First-principles data

BN in No. 216, +0.5% isotropic strain within the (111) plane / HSE06@PBE / calculated energy gap: 5.84 eV; vs experimental value: unstrained BN (zincblende, F-43m): band gap = 6.4 eV (300 K)
rock-salt NbC / revPBE / calculated energy gap: 0.00 eV; vs experimental value: band gap = 0 eV (a metal, no gap)
Li3BN2 in C2/m / hybrid DFT (HSE06) / calculated energy gap: 4.27 eV
K$_{2}$Li$_{2}$Be$_{3}$F$_{10}$ in No. 43 / r2SCAN+rVV10 / calculated energy gap: 7.86 eV
CsKSe in No. 129 / DFT (PBE) / calculated energy gap: 1.90 eV
beta-Li$_{3}$VO$_{4}$ / an optimally tuned hybrid / calculated energy gap: 6.95 eV; vs experimental value: optical gap = 3.87 eV (single crystal, UV-visible transmission edge)
LiOs$_{2}$Be$_{7}$Si$_{2}$ in No. 8 / DFT (r2SCAN) / calculated energy gap: 0.00 eV
BaUO3 in Pm-3m / hybrid DFT (HSE06) / calculated energy gap: 1.61 eV
TaTiC2 in P4/nmm, 2 + 2 superlattice / DFT (PBEsol) / calculated energy gap: 0.00 eV
Ca$_{2}$ThO$_{4}$ in No. 55 / hybrid DFT (HSE06) / calculated energy gap: 5.36 eV
PbSnO$_{3}$ in No. 161 / DFT (PBEsol) / calculated energy gap: 1.57 eV; vs experimental value: PbSnO3 (Fd-3m): band gap = 2.8 eV (powder, UV-vis diffuse reflectance)
PtTiO$_{4}$ in No. 65, start: HSE06 / GW (G₀W₀@HSE06) / calculated energy gap: 1.72 eV
Er$_{2}$Ru$_{2}$Pb in No. 65 / DFT (PBEsol) (remark: 4f levels left out) / calculated energy gap: 0.00 eV
YPdAs in P-62m / DFT (PBE) / calculated energy gap: 0.00 eV
cubic BaZrO$_{3}$ in No. 221, uniaxially strained by +2% along [111], zero transverse strain / DFT (PBEsol) / calculated energy gap: 3.04 eV; vs experimental value: unstrained BaZrO3 (Pm-3m): band gap = 5.02 eV (powder, diffuse reflectance)
Li$_{2}$FeCrO$_{4}$ in No. 10 / r2SCAN+U / calculated energy gap: 1.61 eV
MgIn2Te4 in P-42m, start: r²SCAN / GW (G₀W₀@r2SCAN) / calculated energy gap: 1.83 eV
CaMg$_{3}$O$_{4}$ in No. 221 / HSE06@PBE / calculated energy gap: 5.35 eV
tetragonal Br2 Fr2 I4 Th1 in I4/mmm, tetragonal / hybrid DFT (HSE06) / calculated energy gap: 3.89 eV
LaIr$_{3}$Ge$_{2}$ in No. 191 / DFT (r2SCAN) / calculated energy gap: 0.00 eV
CaBaHfZrO$_{6}$ in No. 6, under uniaxial strain of +1% in the [100] direction / HSE06@PBE / calculated energy gap: 5.41 eV
TiAsTe in Immm / DFT (PBE) / calculated energy gap: 0.00 eV
cubic BAs in No. 216 / PBE+D3 / calculated energy gap: 1.24 eV; vs experimental value: band gap = 1.82 eV (cubic (zinc blende), single crystal, 300 K, UV-visible absorption)
ordered Si$_{0.5}$Ge$_{0.25}$Sn$_{0.25}$ in No. 115, ε$_{biax}$ = +2% in the (001) plane, all other strains zero / DFT (LDA) (remark: doubtful: the gap is so narrow that the bands may be crossed or inverted) / calculated energy gap: 0.05 eV